Formula  Space group  Method  V/N [A^3/atom]  experiment
rhombohedral Al2B3Ga2Sb7  R3m  GGA-PBEsol  24.0  -
In6SeS3  Pm  N12  24.8  -
monoclinic Mo3N6W  Cm  r²SCAN  10.8  -
double perovskite La2LiO6Ta  -  HSE06  13.0  -
orthorhombic Mg5SbSc6  Cmmm  r²SCAN  22.8  -
tetragonal GeHf2  I4/mcm  rev-vdW-DF2  19.3  -
tetragonal O5V2  P4  r2SCAN+rVV10  12.2  O5V2 (Pmmn): volume 12.91 Å³/atom (diffraction)
hexagonal GeSn3Y5  P6_3/mcm  r²SCAN  26.8  -